We ran MS2 on gamma-CuI in F-43m and found that its elastic stiffness constant C33 is 56.7 GPa, its elastic stiffness constant C44 is 23.4 GPa and its elastic stiffness constant C66 is 23.4 GPa. When it is measured, the C44 is 18.2 GPa (sphalerite).
We ran r2SCAN meta-GGA on AlSc₅N₆ in Cmmm (remark: without LO-TO splitting) and found that its ω_max(Γ) is 649 cm^-1.
When BSb in F-43m is calculated with B3LYP, the computed band-gap energy is 1.89 eV.
We ran r2SCAN meta-GGA on ZnPt₈La₃ in R3m and found that its electron occupation of the 3d subshell per zinc atom is 10 and its mean energy of the filled zinc 3d states measured from the Fermi level is -7.47 eV.
When CsNa₂Be₆B₅O₁₅ in C2 is calculated with r2SCAN meta-GGA (remark: signs depend on the cell's orientation), the piezoelectric stress coefficient e34 is 0.00 C/m2 and the piezoelectric stress coefficient e36 is -0.01 C/m2.
We ran r2SCAN+SOC on CuY in Cmcm and found that its density of states within about 0.2 eV of the Fermi energy is 0.776 states/eV per atom and its Fermi-surface average of vF is 3.406 10⁵ m/s.
When an Al_Sn center in 4H-SnS₂ in P6₃mc (growth conditions most conducive to defect formation) is calculated with r2SCAN+rVV10 with HSE06 band edges, the formation energy with the Fermi level at midgap is 0.87 eV.
When a Cuᵢ center in SnBeP₂ in I-42d is calculated with the study of a defect (r2SCAN, against HSE06's band edges), the formation energy of the defect with the Fermi level at mid-gap, under growth conditions that favour it is 1.53 eV and the formation energy of the interstitial with the Fermi level at midgap, referenced to the pure element is 1.53 eV.
We ran r2SCAN meta-GGA on AgPt₄Mg₅ in P4/mmm and found that its electron occupation of the 5d subshell per platinum atom is 9.4, its mean energy of the filled platinum 5d states measured from the Fermi level is -3.42 eV, its electron occupation of the 4d subshell per silver atom is 9.9 and its mean energy of the filled silver 4d states measured from the Fermi level is -5.37 eV.
We ran r2SCAN meta-GGA on Ni₂Ca₃O₅ in Immm and found that its ΔHf is -2.34 eV atom⁻¹.
We ran HSE06+D3 on PoO₂ in Pbca and found that its atomic volume is 14.2 Å3/atom. Measurements on PoO2 (Fm-3m) find a volume of 14.93 Å³/atom (diffraction).
We ran r2SCAN meta-GGA on KHgS₃C₃N₃ in P2₁/m (remark: has imaginary modes) and found that its minimum phonon frequency (negative if imaginary) is -24 cm^-1, its maximum phonon wavenumber is 2182 cm^-1 and its maximum longitudinal phonon frequency at the Gamma point is 2182 cm^-1.
We ran r2SCAN+U on KMnF₄·H₂O in C2/c and found that its O NQCC (absolute value) is 8.04 MHz and its highest O NQR frequency is 2.22 MHz.
When ekanite (ThCa₂Si₈O₂₀) is calculated with r2SCAN meta-GGA, the stiffness coefficient c11 is 210 GPa, the stiffness coefficient c12 is 83.6 GPa, the stiffness coefficient c13 is 90.2 GPa, the stiffness coefficient c33 is 199 GPa, the stiffness coefficient c44 is 53.2 GPa and the stiffness coefficient c66 is 41.6 GPa.
We ran r2SCAN meta-GGA on AgRh₃Zr₈ in P4/mmm and found that its stiffness coefficient c11 is 199 GPa, its stiffness coefficient c12 is 104 GPa, its stiffness coefficient c13 is 101 GPa, its stiffness coefficient c33 is 169 GPa, its stiffness coefficient c44 is 62.1 GPa and its stiffness coefficient c66 is 48.6 GPa.
We ran r2SCAN meta-GGA on MoMnIrGe in F-43m and found that its density of states at the Fermi level with spin-orbit coupling is 0.33 per eV per atom.